Calculations on BNaRaS3 (C2/m, No. 12) with DFT (r2SCAN) yield a V/N of 24.0 Å3/atom. With DFT (r2SCAN), we obtain for Al6Cu5 (Immm, No. 71) a V/N of 13.6 Å3/atom. With DFT (r2SCAN), we obtain for Sr2AgAuP2 (P-6m2) a V/N of 23.2 Å3/atom. With DFT (r2SCAN), we obtain for Cu3O4Sr (Pm-3n, No. 223) a V/N of 11.4 Å3/atom. With r2SCAN+U+rVV10, we obtain for I2NiTe (P2_1/m, No. 11) a V/N of 32.9 Å3/atom. Calculations on Cs2RbS2Se2Ta (Ccc2, No. 37) with PET-OMat-S (machine-learned potential) yield a V/N of 39.4 Å3/atom. With DFT (r2SCAN), we obtain for B3HfW2 (Pnma, No. 62) a V/N of 11.0 Å3/atom. Calculations on GaK3Te3 (P2_1/c, No. 14) with r2SCAN+rVV10 yield a V/N of 36.8 Å3/atom. With DFT-PBEsol, we obtain for As5B4Sc (I-4, No. 82) a V/N of 15.9 Å3/atom. With DFT (r2SCAN), we obtain for CsCl-type AlRu (-1% biaxial strain in the (110) plane) a V/N of 13.1 Å3/atom. Experimentally, unstrained AlRu (Pm-3m) has a volume of 13.39 Å³/atom (diffraction). Calculations on As2BiSb (Pm, No. 6) with MACE-MPA-0 (machine-learned potential) yield a V/N of 28.4 Å3/atom. With mBEEF, we obtain for t-LaO4V a V/N of 15.2 Å3/atom. As measured, LaO4V (P21/c) has a volume of 13.90 Å³/atom (293 K, diffraction). Calculations on a configurationally random alloy of AgAl(Te1−xSx)2 (x = 0.625) (I-42d, No. 122) with r2SCAN+rVV10 yield a V/N of 24.1 Å3/atom. Calculations on MoN3Y (Pna2_1, No. 33) with r2SCAN+rVV10 yield a V/N of 12.1 Å3/atom. With DFT (r2SCAN), we obtain for K3O9Os2Sc (P-3m1, No. 164) a V/N of 12.3 Å3/atom. With hybrid DFT (HSE06), we obtain for ordered ZrPtSn0.25Ge0.25Si0.5 (Pm, No. 6) (-2.4% uniaxial strain along [001]) a V/N of 19.4 Å3/atom. Calculations on FeAs2 (Pnnm) (at 4 GPa) with DFT (LDA) yield a V/N of 14.1 Å3/atom. In experiments on FeAs2 (Pnnm) at ambient pressure, the volume is 15.19 Å³/atom (diffraction). With DFT (r2SCAN), we obtain for AcBi (Fm-3m, No. 225) a V/N of 41.1 Å3/atom. Calculations on Li2Pd3O4 (Immm) with r2SCAN+rVV10 yield a V/N of 10.9 Å3/atom. Calculations on Cl8H2MoRb (P-1, No. 2) with r2SCAN+U+rVV10 yield a V/N of 25.6 Å3/atom. Calculations on ordered AgGa0.5Al0.5 (Pmm2, No. 25) with DFT (r2SCAN) yield a V/N of 16.6 Å3/atom. With DFT (r2SCAN), we obtain for FeNi12Ti3 (P4/mmm, No. 123) a V/N of 11.3 Å3/atom. Calculations on Ba4Cu3ScO9 (Pm-3n) with DFT (r2SCAN) yield a V/N of 14.7 Å3/atom. Calculations on Ti2NiSb2 (P63/mmc) with DFT (r2SCAN) yield a V/N of 18.4 Å3/atom.